{"formula": "Sc2TiRh3", "sg": "Cmmm", "xc": "r2SCAN", "width of hyperbolic range [eV]": 0.00, "mean interband ε2 from 800 to 2500 nm": 30}
{"formula": "Hf8Pd", "sg": "I4/mmm, tetragonal", "xc": "r²SCAN+SOC", "formation energy [eV per atom]": -0.03}
{"formula": "Fe2O9Se3", "sg": "P63/m, hexagonal", "xc": "r²SCAN0", "remark": "in its own antiferromagnetic order", "net magnetic moment [μB per atom]": 0.00}
{"formula": "ordered Mg0.75Zn0.25O", "sg": "P-43m, cubic", "case": "F_O, optimal growth conditions for forming the defect", "xc": "r²SCAN with HSE06 band edges", "remark": "further charges may be stable", "formation energy with Fermi level in mid gap [eV]": -0.25}
{"formula": "Be22Tc", "sg": "Fd-3m, cubic", "xc": "r2SCAN", "remark": "without LO-TO splitting", "highest zone-center phonon frequency [cm⁻¹]": 919}
{"formula": "Cd2K3RbSn2", "sg": "Pm, monoclinic", "xc": "r2SCAN", "mean Bader basin volume (Rb) [Å³]": 33.2, "mean Bader basin volume (K) [Å³]": 26.8, "mean Bader basin volume (Cd) [Å³]": 40.7, "mean Bader basin volume (Sn) [Å³]": 58.2}
{"formula": "BeO(11-20) [P63mc]/AgLaOS(001) [P4/nmm] interface", "xc": "r²SCAN+rVV10", "shortest distance across [Å]": 2.37}
{"formula": "AgIr2Mg3(110) surface", "sg": "P4/mmm, tetragonal", "case": "9.0 Å thick film", "xc": "MS-PBEl", "calculated band gap [eV]": 0.00}
{"formula": "W(110) on La2SiO5(100) (X1 oxyorthosilicate structure)", "xc": "r²SCAN+rVV10", "remark": "this method failed a lab check: a work of adhesion's change between two substrates", "work of separation [J/m²]": 1.39, "work of adhesion (at most twice the metal's surface energy) [J/m²]": 1.39, "contact angle [degrees]": 130}
{"formula": "B4Mg", "sg": "Pnma, orthorhombic", "case": "electron transport", "xc": "HSE06+SOC", "Seebeck coefficient at 900 K (doping 1e+18 per cm³) [μV/K]": -130, "Seebeck coefficient at 900 K (doping 1e+19 per cm³) [μV/K]": -465, "Seebeck coefficient at 900 K (doping 1e+20 per cm³) [μV/K]": -300, "Seebeck coefficient at 900 K (doping 1e+21 per cm³) [μV/K]": -116}
{"formula": "O4SnTi", "sg": "Cmmm, orthorhombic", "case": "Al_Ti", "xc": "the study of a defect (r²SCAN, against HSE06's band edges, with one trapped carrier's self-interaction removed)", "defect's formation energy in mid-gap, under the growth that favours it [eV]": 0.68}
{"formula": "CoO", "sg": "F-43m, cubic", "case": "up-up-down-down magnetic structure", "xc": "r²SCAN+SOC", "remark": "doubtful: the result may owe much to the strain of another method's geometry", "energy relative to the parallel start [meV per Co atom]": -163.3}
{"formula": "CaPdPt2Si2", "sg": "P-3m1", "xc": "r2SCAN", "formation energy [eV per atom]": -0.91}
{"formula": "Ge2K2O6Zn", "sg": "C2221, orthorhombic", "case": "hole transport", "xc": "HSE06+SOC", "highest power factor over relaxation time (300 K) [×10¹⁰ W/(m K² s)]": 5.2, "highest power factor over relaxation time (600 K) [×10¹⁰ W/(m K² s)]": 7.0, "highest power factor over relaxation time (900 K) [×10¹⁰ W/(m K² s)]": 7.5}
{"formula": "amorphous Al2O3/TiO2-doped HfO2 (11.7 mol% Al2O3 and 10.1 mol% TiO2)", "xc": "r²SCAN+rVV10", "remark": "a learned potential made the glass", "Cahill-Pohl minimum thermal conductivity at 300 K [W/(m K)]": 0.98, "Cahill-Pohl minimum thermal conductivity at high temperature [W/(m K)]": 1.1, "longitudinal speed of sound [km/s]": 5.10, "transverse speed of sound [km/s]": 2.66}
{"formula": "CoRh5S8", "sg": "F-43m, cubic", "xc": "r²SCAN shifted to the HSE06 gap", "refractive index at long wavelengths": 5.19, "electronic permittivity": 27.0, "refractive index at 589 nm": 1.85, "onset of direct absorption at 1 per μm [eV]": 1.08, "calculated onset above band gap [eV]": 0.29, "onset of direct absorption at 10 per μm [eV]": 1.15}
{"formula": "Al16La2Ni9", "sg": "Immm, orthorhombic", "xc": "r2SCAN", "nearest neighbours (Ni–Al) [Å]": 2.35, "nearest neighbours (La–Ni) [Å]": 3.18}
{"formula": "AuCu4Zr", "sg": "F-43m, cubic", "xc": "PBEsol", "density of states within about 0.2 eV of the Fermi level [states/eV per atom]": 0.560, "Drude plasma energy (mean over directions) [eV]": 4.122, "resistivity times mean free path, ρλ (mean over directions) [10⁻¹⁶ Ω m²]": 10.83}
{"formula": "Bi3In4Sn4", "sg": "P-1, triclinic", "xc": "r²SCAN+rVV10", "calculated band gap [eV]": 0.00}
{"formula": "MgCuAs", "sg": "P4/nmm", "xc": "r²SCAN with HSE06 band edges", "p type limit above valence band [eV]": -1.11, "n type limit below conduction band [eV]": 0.48}
{"formula": "As2P", "sg": "C2/m, monoclinic", "xc": "r²SCAN+rVV10", "electron mass within layers [m_e]": 0.30, "electron density of states mass [m_e]": 0.81, "effective density of conduction states at 300 K [per cm³]": 1.8e+19, "distance to the next conduction band [eV]": 0.64, "hole mass [m_e]": 0.50, "hole mass within layers [m_e]": 0.38}
{"formula": "P10Si7Sr(012) surface", "sg": "P1, triclinic", "xc": "r2SCAN", "remark": "perhaps lowered by a distortion", "surface energy [J/m²]": 0.87}
{"formula": "beta-PbO2", "sg": "P42/mnm", "case": "+3% biaxial strain in the (001) plane", "xc": "r2SCAN", "volume [Å³ per atom]": 14.7, "experiment": "unstrained PbO2 (P42/mnm): volume 13.88 Å³/atom (diffraction)"}
{"formula": "ReS4TcTl2", "sg": "P1, triclinic", "xc": "r²SCAN+rVV10", "density [g/cm³]": 7.47, "energy above competing phases [meV/atom]": 13, "cohesive energy [eV/atom]": 4.55}